Computed values

[DFT (r2SCAN)] B4N3P (010) surface (Cm, no. 8), film thickness 4.1 Å: surface electron affinity = 5.57 eV
[r2SCAN+rVV10] CrMoO3 (R-3): calculated energy band gap = 1.07 eV
[r2SCAN+U] K4Co3FeO8 (P4mm, no. 99): V/N = 14.4 Å^3/atom
[DFT (r2SCAN)] CuPa2O6 (P2_1/c, no. 14): formation energy from the elements = -3.12 eV per atom
[rev-vdW-DF2] ReNCl2 (Imm2, no. 44): magnetization M = 0.00 Bohr magnetons per atom
[DFT (PBE)] A15 Zr3Au: shear modulus of elasticity = 52.9 GPa, Young's modulus E = 138 GPa
[r2SCANh] CaSiN2 (Ima2): V/N = 12.3 Å^3/atom [experimental value: CaSiN2 (Pbca): volume 12.11 Å³/atom (150 K, diffraction)]
[DFT (PBEsol)] Ti3Ni3Al2 (Pm, no. 6), Cu substitutional on Ni (CuNi) (site 2 of 3), Cu doping level: 16.7%: cell length a = 5.127 Å, lattice parameter b = 4.180 Å, lattice constant c = 5.305 Å, average of the 14 shortest interatomic distances from the doping site = 2.784 Å, lattice volume change on a per-atom basis = 1.232 %
[r2SCAN+rVV10] Be2(BH4)F3 (C2, no. 5): calculated lowest direct bandgap = 7.91 eV
[PET-OMat-S+D3(BJ) (machine-learned potential)] InTeI (P21/c), sheet, 2 layers: cleavage energy = 0.27 J m-2
[DFT (PBE)] Gd2CdS4 (I-42d, no. 122): V/N = 25.5 Å^3/atom
[DFT (PBEsol)] Sc2InN3 (I4/mmm): V/N = 11.6 Å^3/atom
[PBE+rVV10L] C54 titanium digermanide (100) surface (Fddd, no. 70), film thickness 6.2 Å: DOS near E_F (about ±0.2 eV) = 0.863 states/eV per atom
[DFT (PBEsol)] delafossite silver indium oxide (R-3m, no. 166): B_0 = 125 GPa
[DFT (r2SCAN)] Ca2MnCo3Si4 (C222, no. 21): volumetric mass density = 4.62 g/cm³, ΔE vs. competing phases = 42 meV atom⁻¹, E_coh = 4.52 eV per atom, total density of states (TDOS) at E_F = 0.39 per eV per atom
[GW (G0W0@PBE)] CaMg2Bi2 (P-3m1, no. 164): calculated energy band gap = 1.11 eV
[DFT (r2SCAN)] K4PbO4 (P-1, no. 2): V/N = 20.8 Å^3/atom [experimental value: volume 20.79 Å³/atom (diffraction)]
[optB86b-vdW] PbSn2IF5 (Cm, no. 8): volumetric mass density = 6.15 g/cm³, ΔE vs. competing phases = 3 meV atom⁻¹
[DFT (PBE)] KI (Fm-3m): Poisson's ratio (Voigt–Reuss–Hill average) = 0.274, v_L (polycrystal) = 2.476 km s⁻¹, transverse wave speed c_T in a polycrystalline solid = 1.382 km s⁻¹, Debye characteristic temperature from elastic data = 127.4 K [experimental value: Poisson's ratio 0.283 (rock salt, single crystal, 300 K, Hill average of single-crystal constants, ultrasonic pulse), longitudinal speed of sound 2.62 km/s (at 298 K), transverse speed of sound 1.371 km/s (NaCl structure, polycrystal, derived from elastic constants and density, VRH average), Debye temperature 131 K (single crystal)]
[DFT (r2SCAN)] Sc2NiPtP2 (P2_1/m, no. 11): calculated energy band gap = 0.00 eV
[SCAN] WGeSi (Fdd2, no. 43) (remark: doubtful: it includes the strain energy of another functional's geometry): formation energy from the elements = 0.08 eV per atom
[r2SCAN, from the Fermi surface] Y2Pd2In (P4/mbm): mean plasma frequency = 3.58 eV
[SevenNet-l3i5 (machine-learned potential)] CaMn5S6 (C2/m) (remark: not the ground state): V/N = 18.3 Å^3/atom
[DFT (r2SCAN)] ScZr2O5Br (P21/c): electronic dielectric constant = 4.61
[r2SCAN+rVV10] GeCl4 (germanium(IV) chloride) (P2_1/c, no. 14): volumetric mass density = 2.53 g/cm³, ΔE vs. competing phases = -336 meV atom⁻¹, E_coh = 3.02 eV per atom
[SevenNet-0 (machine-learned potential)] wurtzite zinc(II) sulfide (P6_3mc, no. 186), +0.8% axial strain in the [0001] direction: V/N = 20.3 Å^3/atom [experimental value: unstrained ZnS (P63mc): volume 19.81 Å³/atom (diffraction)]
[HSE06+D3(BJ)] wurtzite aluminium nitride (P6_3mc, no. 186), under an applied pressure of 1.5 GPa: calculated minimum direct band gap = 5.609 eV [experimental value: AlN (hexagonal, P63mc) at ambient pressure: band gap 6.28 eV (0 K)]
[SevenNet-0+D3(BJ) (machine-learned potential)] BaSnF4 (P4/nmm), sheet, 2 layers: cleavage energy = 0.22 J m-2
[hybrid DFT (HSE06)] ThTeF2 (P2_1/m, no. 11): calculated lowest direct bandgap = 2.44 eV
[DFT (PBE)] InAl2P3 (Pmm2, no. 25), -1.2% (010) biaxial strain: static dielectric constant = 11.4
[DFT (PBEsol)] KRuF6 (R-3m): V/N = 15.1 Å^3/atom
[r2SCAN+D4] HfSeS (P3m1, no. 156): magnetization M = 0.00 Bohr magnetons per atom